DFT-r2SCAN predicts that RbKLuTaO$_5$ in P4/nmm, #129 has a density of 6.48 g/cm³ and a cohesive energy of 6.00 eV/atom.
MACE-MPA-0 (machine-learned potential) predicts that TiP-type zirconium monoarsenide in P6$_3$/mmc, #194 (biaxial ε$_∥$ = +3.6%, (0001) plane) has a volume of 21.4 Å³/atom. In the lab, unstrained ZrAs (P63/mmc) shows a volume of 20.16 Å³/atom (diffraction).
HSEsol predicts that CdGaAlS$_4$ in P222, #16 has a magnetic moment of 0.00 μB/atom.
PBEsol on HSE06 bands+SOC predicts that AlB$_3$N$_4$ in P-43m, #215 has an electron mobility at 300 K (mean over directions) of 751.7 cm²/(V s) and a hole mobility at 300 K (mean over directions) of 143.5 cm²/(V s).
DFT-r2SCAN gives Ca$_3$Lu$_2$Ge$_3$O$_{12}$ garnet a magnetic moment of 0.00 μB/atom.
r2SCAN+rVV10 gives PbHgI$_4$ in Cm, #8 a magnetic moment of 0.00 μB/atom.
DFT-PBE gives BaCuScTe3 in Cmcm a volume of 29.7 Å³/atom.
DFT-PBEsol gives Al$_2$PN in R3m, #160 (remark: without LO-TO splitting) a highest zone-center phonon of 640 cm-1.
DFT-PBEsol predicts that hexagonal lithium peroxide in P6$_3$/mmc, #194 (under an applied pressure of 1.5 GPa) has a volume of 7.8 Å³/atom. Measurements on LiO (P63/mmc) at ambient pressure find a volume of 8.37 Å³/atom (diffraction).
DFT-HSE06 gives thallium bismuth selenide (TlBiSe$_2$) in R-3m, #166 a calculated band gap of 0.60 eV.
phonons alone in r2SCAN, at 300 K gives LiNiAl$_2$ in Fm-3m, #225 a mean free path of electrons at 300 K in r2SCAN of 21.7 nm.
DFT-PBEsol predicts that B1 calcium selenide has a bulk modulus of 52 GPa. Measurements on it find a bulk modulus of 51 GPa (equation of state).
r2SCAN, for one domain at 0 K gives RbHClF in Ima2, #46 a size of the longitudinal piezoelectric coefficient d along c of 28.5 pC/N.
PET-OMat-S (machine-learned potential) predicts that Zr6MnTe2 in P-62m (-3% biaxial strain in the (10-10) plane) has an energy relative to the unstrained cell of 20.32 meV/atom and a mean in-plane stress, positive in tension of -5.425 GPa.
DFT-PBEsol predicts that Ti2ScN in P63/mmc has a lowest optical phonon at the zone centre (negative if imaginary) of 58.56 cm⁻¹, a resistivity from phonons at 300 K (in the basal plane) of 77.14 μΩ cm, a resistivity from phonons at 300 K (along c) of 69.19 μΩ cm, an electron-phonon coupling constant λ of 0.648 and an electrons' mean free path at 300 K of 2.245 nm.
DFT-PBE predicts that Be5B2 in I41/amd has a bulk modulus of 155 GPa.
DFT-r2SCAN gives Ni2ZnGa in Fm-3m a magnetic moment of 0.00 μB/atom.
DFT-r2SCAN predicts that K$_2$LiScSb$_2$ in P-4m2, #115 has a density of 3.25 g/cm³, an energy above competing phases of -49 meV/atom and a cohesive energy of 2.93 eV/atom.
DFT-PBEsol predicts that bcc rubidium (under an applied pressure of 6 GPa) (remark: doubtful) has a mean linear thermal expansion coefficient at 300 K of 5.030 10⁻⁶/K and a mean Grüneisen parameter at 300 K of 0.303. Experimentally, Rb (Im-3m) at ambient pressure has a linear thermal expansion coefficient of 90 10⁻⁶/K (293 K) and a Grüneisen parameter of 1.48 (293 K, from expansion).
HSEsol predicts that CdZnSSe in P3m1 has a calculated band gap of 2.19 eV. As measured, Cd0.5Zn0.5S0.5Se0.5 (wurtzite, P63mc) has a band gap of 2.43 eV (film, 300 K, optical transmission).
HSEsol predicts that KBa3Sn3Cl13 in P3 has a calculated least direct gap of 4.53 eV, a calculated band gap with spin-orbit coupling of 4.37 eV, a density of 3.29 g/cm³ and an energy above competing phases of 54 meV/atom.
DFT-r2SCAN predicts that ordered Hf$_{0.5}$Zr$_{0.5}$C in P4/mmm, #123 ((1,1) superlattice) has a resistivity from phonons at 300 K (in the basal plane) of 16.79 μΩ cm, a resistivity from phonons at 300 K (along c) of 15.37 μΩ cm, an electron-phonon coupling constant λ of 0.183 and an electrons' mean free path at 300 K of 23.17 nm.
DFT-PBEsol gives Lu$_2$Ir$_2$B in Immm, #71 a volume of 16.9 Å³/atom.
DFT-r2SCAN predicts that ordered Ga$_2$Ge$_{0.5}$Si$_{0.5}$S in I-4, #82 has a formation energy of -0.36 eV/atom.
DFT-r2SCAN gives orthorhombic osmium diboride (biaxial ε$_∥$ = -1.2%, (010) plane) a volume of 9.0 Å³/atom. Experiment gives unstrained OsB2 (Pmmn) a volume of 9.14 Å³/atom (diffraction).
DFT-PBE predicts that LiSc$_4$Si$_3$ in P-31m, #162 has a density of 2.94 g/cm³, an energy above competing phases of 80 meV/atom, a cohesive energy of 4.60 eV/atom and a states at Fermi level of 0.59 per eV per atom.
PET-MAD-S 1.6 (machine-learned potential) gives TaNb$_5$P$_6$ in Imm2, #44 a lowest optical phonon at the zone centre (negative if imaginary) of 120.1 cm⁻¹.
GW (G0W0 from r2SCAN) predicts that HgCdSiTe$_4$ in P-42$_1$m, #113 (start: r²SCAN) has a calculated band gap of 2.04 eV.
DFT-r2SCAN predicts that TmAg2Tl in Fm-3m has a formation energy of -0.23 eV/atom.
DFT-r2SCAN predicts that CsMnFeAs$_2$ in P4$_2$/mmc, #131 has a density of 5.11 g/cm³ and a cohesive energy of 3.40 eV/atom.
DFT-PBE gives aluminum (Al) in Fm-3m, #225 a density of states within about 0.4 eV of the Fermi level of 0.404 states/eV per atom.
r2SCAN+rVV10 predicts that La$_3$GaCl$_3$ in Pm-3m, #221 has a density of 4.68 g/cm³, an energy above competing phases of -19 meV/atom, a cohesive energy of 4.72 eV/atom and a states at Fermi level of 0.22 per eV per atom.